Calculations on ZrNi6Si4 in P-6m2 with MACE-MPA-0 (machine-learned potential) yield a lowest zone-centre optic mode frequency (negative when imaginary) of 106.5 cm^-1.
With r2SCAN meta-GGA, we obtain for Sr2AlGe3 in Fmmm a resistivity–mean free path product along the worst axis of 50.1 ×10⁻¹⁶ Ω m².
With r2SCAN meta-GGA, we obtain for a neutral Nb vacancy in gamma-Nb₄N₃ in I4/mmm (Wyckoff 4e, x = 0, y = 0, z = 0.26, niobium-rich growth conditions) a defect formation energy without geometry optimisation of 2.22 eV and a ΔM_tot of 0.0 μB.
Calculations on Cd2HgS2Te in Imm2 with r2SCAN meta-GGA yield a computed smallest direct gap of 0.528 eV.
Calculations on half-Heusler ScPtBi with r2SCAN+rVV10 yield a D_calc of 11.05 g/cm3, an E_hull (compound itself excluded from the hull) of -154 meV/atom, an energy of cohesion of 5.34 eV/atom and a DOS at the Fermi level of 0.01 per eV per atom.
Calculations on TaIr₂ in C2/m with r2SCAN meta-GGA yield an ωp of 3.78 eV, a Fermi velocity vF (rms) of 3.68 ×10⁵ m/s, an electrical resistivity times electron MFP of 14.3 ×10⁻¹⁶ Ω m², a minimum plasma energy ħω_p of 3.00 eV, an ωp,max of 4.16 eV and a figure of merit ρλ along the optimal transport axis of 12.1 ×10⁻¹⁶ Ω m².
Calculations on Ir₄Ge₅ in P2₁/m with r2SCAN meta-GGA (remark: metallic, and in good metals electrons carry most of the heat) yield a B/G of 2.33, a longitudinal speed of sound of 4.68 km s⁻¹, a shear wave velocity of 2.45 km s⁻¹, a mean sound velocity vm of 2.74 km s⁻¹, a Debye temperature of 324 K and a minimum lattice thermal conductivity of 0.84 W m⁻¹ K⁻¹.
With r2SCAN meta-GGA, we obtain for CaCuZn in Pmma a formation energy per atom of -0.18 eV/atom.
With r2SCAN meta-GGA, we obtain for ScNb₃O₆ in P6₃22 a D_calc of 5.87 g/cm3, an E_hull (compound itself excluded from the hull) of -42 meV/atom and an energy of cohesion of 6.98 eV/atom.
With DFT-LDA, we obtain for Pd₃Sn in Fm3̄m (cell parameters taken from Li₃Sn) a mean density of states in a window of roughly ±0.2 eV centred on EF of 0.469 states/eV per atom, a mean magnitude of the group velocity on the Fermi surface of 7.570 10⁵ m/s, an elastic constant C11 of 123.6 GPa, an elastic constant C12 of 138.9 GPa and an elastic constant C44 of 66.26 GPa.
With PET-MAD-S 1.6 (machine-learned potential), we obtain for Cu₂CdSiSeTe₃ in Cm an average volume per atom of 26.6 Å3/atom.
With r2SCAN meta-GGA, we obtain for Na₂Ga₂O₂SeS in Pm a b-axis electron effective mass of 0.21 m_0, an effective electron mass at 13° to the c direction of 0.34 m_0 and a CB effective mass me* at 13° from the a* direction of 0.36 m_0.
With r2SCAN meta-GGA, we obtain for chalcopyrite MgSiP₂ ([100] axis strained uniaxially by +2%) an average volume per atom of 20.9 Å3/atom. Experimentally, unstrained MgSiP2 (I-42d) has a volume of 20.65 Å³/atom (diffraction).
Calculations on η-carbide W₆Ni₆C with r2SCAN meta-GGA yield a L* value of 82, an a* value of 1, a CIE b* of 5 and a C* (CIELAB color) of 5.
Calculations on a Pb substitutional on In (site 6 of 6) in In₃P₂Sb in Cm (1 out of 18) with r2SCAN meta-GGA (remark: doubtful) yield an energy of substitution of 1.24 eV.
Calculations on Ti₄MnFe in P4/mmm with r2SCAN meta-GGA yield an elastic shear modulus of 67.1 GPa, a Young's modulus of elasticity of 171 GPa, a Poisson ratio of 0.28, a D_calc of 5.66 g/cm3, a modulus of hydrostatic compression of 128 GPa and a universal anisotropy index (5G_V/GR + KV/KR − 6) of 0.36.
Calculations on Sc₂ZrP₂ in P4/mbm with r2SCAN meta-GGA yield an elastic stiffness constant C11 of 219 GPa, an elastic stiffness constant C12 of 55.1 GPa, an elastic stiffness constant C13 of 60.7 GPa, an elastic stiffness constant C33 of 183 GPa, an elastic stiffness constant C44 of 70.4 GPa and an elastic stiffness constant C66 of 87.7 GPa.
Calculations on S substituting for C in Ge2SiC in R3m (25% S) with MS2 yield a mean density of states in a window of roughly ±0.4 eV centred on EF of 0.170 states/eV per atom.
Calculations on RbYCl₄ in C2/c with r2SCAN+rVV10 shifted to the HSE06 gap yield an index of refraction at 589 nm for light polarized 61° from the c-axis of 1.66, a refractive index nb at 589 nm of 1.69 and an index of refraction at 26° to the a-axis for a wavelength of 589 nm of 1.70.
With r2SCAN meta-GGA, we obtain for Sc2NiZn3 in R-3m a ρ(300 K) of 25.3 uOhm cm.
With r2SCAN+U, we obtain for CuMnSbO₄ in P2/m a net magnetization of 0.00 Bohr magnetons per atom.
With r2SCAN+U+rVV10, we obtain for FrV2Br6 in C2/m an unsigned on-site spin magnetic moment (V, w/ SOC) of 2.26 μB and a total spin magnetization with SOC of 5.00 μB per formula unit.
With r2SCAN+rVV10, we obtain for CdBe₄Te₅ in I4̄m2 a D_calc of 5.31 g/cm3, an E_hull (compound itself excluded from the hull) of 34 meV/atom and an energy of cohesion of 3.38 eV/atom.
With r2SCAN + SOC, we obtain for conduction electrons in Na₂AgAs in Cmcm (remark: The undoped crystal's own electrons and holes change the coefficient by 10 μV/K or more up to 10¹⁸ per cm³ at 900 K, and the second set's often at heavier doping and lower temperature too. Those values hang on the gap, and on giving electrons and holes the same relaxation time. r2SCAN usually makes a gap too narrow. HSE06 gives these bands a gap of 1.22 eV) a maximum PF/τ at room temperature of 8.3 ×10¹⁰ W/(m K² s), a maximum PF/τ at 600 K of 28 ×10¹⁰ W/(m K² s) and a maximum PF/τ at 900 K of 53 ×10¹⁰ W/(m K² s).